Computed values

formula & symmetry & functional & volume [Å^3/atom] & measured \\
\hline
La$_{2}$SbO$_{2}$ & I4/mmm & DFT (PBEsol) & 22.3 & - \\
CaPt$_{2}$Al$_{2}$ & I4/mmm & DFT (r2SCAN) & 18.6 & - \\
BiCrO$_{4}$ & P2/c & r2SCAN+U+rVV10 & 14.4 & - \\
Cs$_{2}$CrO$_{4}$ & Pnma & DFT (r2SCAN) & 21.3 & volume = 20.71 Å³/atom (diffraction) \\
Cu2HfP2 & P-3m1 & DFT (r2SCAN) & 15.2 & - \\
CaHgF4 & P4/mmm & PET-OMAD-S (machine-learned potential) & 13.7 & - \\
Tl$_{4}$V$_{3}$F$_{10}$ & I4/mmm & r2SCAN+U & 15.7 & - \\
MgBe$_{3}$Po$_{2}$Te$_{2}$ & Pmm2 & r2SCAN+rVV10 & 26.2 & - \\
SrC$_{2}$ & C2/m & hybrid DFT (HSE06) & 19.3 & SrC2 (I4/mmm): volume = 19.09 Å³/atom (diffraction) \\
MgIn$_{4}$ & P4/mmm & DFT (r2SCAN) & 24.7 & - \\
K$_{2}$NiF$_{6}$ & Fm-3m & DFT (r2SCAN) & 14.3 & - \\
Y$_{4}$Rh$_{4}$PbSi$_{3}$ & I4mm & r2SCAN+SOC & 19.9 & - \\